DFT results

Formula; Symmetry; experiment; Theory; Electronic heat capacity coefficient [mJ/(mol K²)]
1T-NbSe2; P-3m1; NbSe2 (P63/mmc): Sommerfeld coefficient = 19.08 mJ/(mol K²) (from 0.6 to 10 K, by relaxation calorimetry, on a single crystal); PBEsol+DMFT; 5.004